Simulation summary

CdMg3TeSSe2 (space group Amm2)
functional: SevenNet-0 (machine-learned potential)
lowest optical phonon frequency at Γ (imaginary shown as negative): 42.23 1/cm

orthorhombic lead monoxide, conduction electrons
functional: r2SCAN with spin–orbit coupling
S at carrier concentration 1e+18 cm⁻³ and T = 300 K: -491 uV/K
S at carrier concentration 1e+19 cm⁻³ and T = 300 K: -295 uV/K
S at carrier concentration 1e+20 cm⁻³ and T = 300 K: -123 uV/K
S at carrier concentration 1e+21 cm⁻³ and T = 300 K: -26 uV/K

Y$_4$Se$_5$ (space group I4/m)
functional: r2SCAN meta-GGA
net magnetic moment μ: 0.00 μ_B/atom

ordered Mg$_{0.25}$Zn$_{0.75}$O (space group Cmmm), -2.4% uniaxial deformation along [100]
functional: HSE06 hybrid DFT
calculated E$_g$ (direct): 3.200 eV
expt.: Mg0.25Zn0.75O (alloy, wurtzite, P63mc): band gap 3.8 eV (film, 300 K, optical absorption)

LaAcBiN (space group P4/nmm)
functional: r2SCAN+rVV10
principal component of the electric field gradient at the bismuth site: 6.53 ×10²¹ V/m²
bismuth electric field gradient (EFG) asymmetry parameter: 0.00
magnitude of C$_Q$(Bi): 66.6 MHz
frequency of the uppermost Bi NQR line: 11.1 MHz
principal component of the electric field gradient at the nitrogen site: -1.19 ×10²¹ V/m²
nitrogen electric field gradient (EFG) asymmetry parameter: 0.00

antiperovskite manganese nickel nitride
functional: r2SCAN meta-GGA
remark: metallic, and in good metals electrons carry most of the heat
electronic thermal conductivity at 300 K from the Wiedemann–Franz law (PBEsol): 4.1 W/m·K
K/G: 1.61
speed of sound (longitudinal): 6.10 km s⁻¹
transverse speed of sound: 3.55 km s⁻¹
average sound speed v$_{avg}$: 3.94 km s⁻¹
characteristic Debye temperature Θ: 517 K
theoretical minimum κ$_L$: 1.4 W/m·K

Sr$_2$Pd$_2$Pt$_2$P$_3$ (space group I-4m2)
functional: r2SCAN meta-GGA
mean Bader basin volume V$_{Bader}$ of Sr: 16.6 Å^3
mean Bader basin volume V$_{Bader}$ of Pd: 18.2 Å^3
mean Bader basin volume V$_{Bader}$ of Pt: 24.8 Å^3
mean Bader basin volume V$_{Bader}$ of P: 17.0 Å^3

BaPd(PO$_4$)$_2$ (space group C2/m), H interstitial, chemical potential limit: equilibrium with host decomposition phases
functional: r2SCAN with HSE06 band edges
remark: further charges may be stable
defect formation enthalpy with the Fermi energy at midgap: 0.34 eV